Measurements on FePd (P4/mmm) find an ordered moment of 3.01 μB (for Fe, extrapolated from room temperature to 0 K, by neutron diffraction). Measurements on FePd (L1_0, P4/mmm) find a saturation magnetisation of 1.382 T (298 K).
Task: estimate the PBE result for L10 FePd.
Answer: largest local moment 3.00 Bohr magnetons, magnetization 1.39 T, Fermi-level spin polarization magnitude 60 % and energy advantage of parallel spin alignment over the best alternative arrangement 71 meV per magnetic atom

Task: estimate the PBE result for tetragonal Cs3CrCl5 [#140].
Answer: largest local moment 3.21 Bohr magnetons, magnetization 0.00 T and energy advantage of parallel spin alignment over the best alternative arrangement 0.0 meV per magnetic atom

As measured, FeV2O4 (spinel, Fd-3m) has a saturation moment per atom of 0.279 μB (4.2 K).
Task: estimate the r²SCAN result for tetragonal FeV2O4.
Answer: largest local moment 3.47 Bohr magnetons, magnetization 0.00 T and Fermi-level spin polarization magnitude 100 %

Q: What does r²SCAN give for monoclinic Eu2AlSiO6 [#5]?
A: The largest local moment is 6.46 Bohr magnetons, the magnetization is 0.00 T and the Fermi-level spin polarization magnitude is 0.0 %.

Q: What does r²SCAN give for tetragonal RbMnBiTe [#139]?
A: The largest local moment is 4.02 Bohr magnetons, the magnetization is 0.00 T, the Fermi-level spin polarization magnitude is 0.0 % and the energy advantage of parallel spin alignment over the best alternative arrangement is -74 meV per magnetic atom.

Q: What does r2SCAN+rVV10 give for tetragonal Mn3CrTe4 [#121] (remark: the magnetic order is undecided)?
A: The largest local moment is 4.14 Bohr magnetons, the magnetization is 0.00 T, the Fermi-level spin polarization magnitude is 0.0 % and the energy advantage of parallel spin alignment over the best alternative arrangement is -291 meV per magnetic atom.

Task: estimate the r2SCAN+U result for Li2NiFe3F12 [P321] (remark: the magnetic order is undecided).
Answer: largest local moment 4.09 Bohr magnetons, magnetization 0.24 T and energy advantage of parallel spin alignment over the best alternative arrangement -29 meV per magnetic atom

Q: What does r²SCAN give for tetragonal PaMnSi3 [#107] (remark: the magnetic order is undecided)?
A: The largest local moment is 0.35 Bohr magnetons, the magnetization is 0.00 T, the Fermi-level spin polarization magnitude is 0.0 % and the energy advantage of parallel spin alignment over the best alternative arrangement is -2 meV per magnetic atom.

Task: estimate the PBE result for trigonal Y3CH2Cl2 [#156].
Answer: largest local moment 0.05 Bohr magnetons, magnetization 0.03 T, Fermi-level spin polarization magnitude 59 % and energy advantage of parallel spin alignment over the best alternative arrangement 10 meV per magnetic atom

Q: What does r2SCAN+U+rVV10 give for MnCl2 [Pnma]?
A: The largest local moment is 4.49 Bohr magnetons, the magnetization is 0.00 T and the energy advantage of parallel spin alignment over the best alternative arrangement is -18 meV per magnetic atom.

Q: What does PBE give for hexagonal LiCo3B2 [#191]?
A: The largest local moment is 0.10 Bohr magnetons, the magnetization is 0.06 T, the Fermi-level spin polarization magnitude is 36 % and the energy advantage of parallel spin alignment over the best alternative arrangement is 1 meV per magnetic atom.

Task: estimate the r2SCAN+rVV10 result for tetragonal K2NiBr4 [#139].
Answer: largest local moment 1.45 Bohr magnetons, magnetization 0.00 T and energy advantage of parallel spin alignment over the best alternative arrangement -200.7 meV per magnetic atom

Task: estimate the r2SCAN+U+rVV10 result for monoclinic MgMnCl4 [#13].
Answer: largest local moment 4.49 Bohr magnetons, magnetization 0.00 T and energy advantage of parallel spin alignment over the best alternative arrangement -1 meV per magnetic atom

Task: estimate the r²SCAN result for monoclinic Cu3FePdO8 [#5].
Answer: largest local moment 2.20 Bohr magnetons, magnetization 0.00 T and energy advantage of parallel spin alignment over the best alternative arrangement -34 meV per magnetic atom

Task: estimate the r²SCAN result for orthorhombic LiMnTe2 [#33].
Answer: largest local moment 4.08 Bohr magnetons, magnetization 0.38 T, Fermi-level spin polarization magnitude 100 % and energy advantage of parallel spin alignment over the best alternative arrangement 22 meV per magnetic atom

Q: What does r2SCAN+U give for FeGaCl6 [P2/c]?
A: The largest local moment is 4.06 Bohr magnetons, the magnetization is 0.00 T and the energy advantage of parallel spin alignment over the best alternative arrangement is -1 meV per magnetic atom.